DFT results

r2SCAN meta-GGA gives Ba₆Sn₂P (P2₁/c, monoclinic) an interstitial electron count per f.u. of 0.37.

r2SCAN meta-GGA predicts that YAgSe2 (P212121) (remark: signs depend on the cell's orientation) has an electro-optic tensor element r63 of 1.47 pm/V, an electro-optic tensor element r41 of 1.42 pm/V and an electro-optic tensor element r52 of 1.17 pm/V.

HSE06 hybrid DFT gives Cu₂MnTiS₄ (Fmm2, orthorhombic) (at the lattice parameters of Cu₂MnZrS₄) a net magnetization of 0.00 μB/atom.

r²SCAN+rVV10 gives a-Al₂₉Ti₉.₂O₆₁.₈ (remark: a learned potential made the glass) a ρ of 3.39 g/cm³.

r²SCAN + spin-orbit coupling predicts that C4H17N2O12P3Zn2 (Pc) has a VB spin splitting of 0.00 meV and an energy separation of the spin-split conduction bands of 0.00 meV.

r²SCAN+rVV10 predicts that BaZnSb2 (P4/nmm) has a N(EF) with SOC of 0.15 per eV per atom.

r2SCAN meta-GGA gives Ti6Sn2N (P-3m1) a net magnetization of 0.00 μB/atom.

r²SCAN+rVV10 gives I4/mmm OsAl₂ (101) on a P6₃/mmc MoSe₂ (0001) substrate an ideal work of separation of 0.670 J/m2, a shortest film–substrate distance of 2.53 Å and an interfacial dipole shift of -0.101 eV.

r²SCAN+D3(BJ) gives CdHg₂ZnTeS₃ (Amm2, orthorhombic) (+4.5% shear deformation between [010] and [001]) an elastic strain energy of 4.486 meV/atom and a shearing stress of 1.231 GPa.

r²SCAN+rVV10 predicts that Ag₃Sb₄Te₈ (C2/m, monoclinic) has a formation energy per atom of -0.07 eV atom⁻¹.

r²SCAN+rVV10 predicts that PuSnBr₅ (P2₁/m, monoclinic) has a net magnetization of 0.71 μB/atom.

r2SCAN meta-GGA predicts that TiCu3 (Pmmn) has a ħω_max of 35 meV.

r²SCAN+rVV10 gives stannite-type Cu₂ZnGeTe₄ a C_abs/V of a small sphere in water (400–700 nm) of 7.5 μm²/μm³ and a C_abs/V of a small sphere in water (700–1350 nm) of 4.8 μm²/μm³.

r2SCAN meta-GGA predicts that an amorphous Tm₀.₇La₀.₃O₁.₂₉N₀.₁₄/GaN gate stack (remark: a learned potential made the glass) has a density of the dielectric of 7.874 g/cm³ and an optical permittivity of the dielectric of 4.127.

r2SCAN meta-GGA gives Zr₃Mn₃Ge₂Si (P-62m, hexagonal) a 4d-projected local density of states at the Fermi level per eV per zirconium atom of 0.56, a 3d-projected local density of states at the Fermi level per eV per manganese atom of 0.38, a 4s-projected local density of states at the Fermi level per eV per germanium atom of 0.005, a 4p-projected local density of states at the Fermi level per eV per germanium atom of 0.12 and a 3p-projected local density of states at the Fermi level per eV per silicon atom of 0.39.

r²SCAN+rVV10 gives Pm-3m YB₆ (110) on a P4/nmm ThOS (001) substrate a shortest film–substrate distance of 1.99 Å and an interfacial dipole shift of -1.39 eV.

r²SCAN+U gives Na₃CrCl₆ (P-31c, trigonal) (calculated at 300 K) a third-order force as a percentage of the second-order force for classical thermal displacements of 23, a four-phonon percentage of the total scattering rate of heat-carrying phonons of 15 and a percent of lattice heat conduction due to interband phonon tunneling of 26.

r2SCAN meta-GGA gives Ba2ZnSi2 (C2/m) an average net Bader charge per Ba atom of 1.15 e, an average net Bader charge per Zn atom of -0.21 e and an average net Bader charge per Si atom of -1.05 e.

r²SCAN+rVV10 gives KBaCrS4 (P21/m) a Vzz(K) of -0.94 ×10²¹ V/m², an asymmetry parameter of the electric field gradient at K of 0.39, a magnitude of e²qQ/h at the K site of 1.37 MHz, a frequency of the uppermost K NQR line of 0.704 MHz, a Vzz(Ba) of -4.94 ×10²¹ V/m² and an asymmetry parameter of the electric field gradient at Ba of 0.51.

LAK predicts that Cs₅AuO₂Se (P4/mmm, tetragonal) (remark: doubtful) has a hole effective mass (harmonic mean over directions) of 1.958 m₀.

HSE06 + spin-orbit coupling predicts that the AlAs/ZnSe heterojunction, (110) orientation, at the in-plane lattice constant of Ge has a hole barrier from the first layer into the second layer of 0.523 eV, a calculated Eg(first layer) of 1.967 eV and a calculated Eg(second layer) of 2.319 eV. Experiment gives the interface of AlAs with ZnSe a valence band offset of 0.2 eV (in size, (001) face, Se-rich interface).

HSE06 hybrid DFT predicts that a (210)-oriented rock-salt cesium fluoride surface (CsF termination above CsF, from the bulk band edges) has a CBM depth below vacuum of -0.51 eV.

vdW-DF3-opt1 predicts that boron monosulfide (Fmm2, orthorhombic) has a calculated band gap of 1.93 eV. Experimentally, BS (rhombohedral layered r-BS, R-3m) has a band gap of 3.1 eV (powder, 300 K, UV-visible absorption spectroscopy).

r2SCAN meta-GGA predicts that a (100)-oriented YAuO₃ surface (Pbcm, orthorhombic) has a surface formation energy of 0.98 J/m2.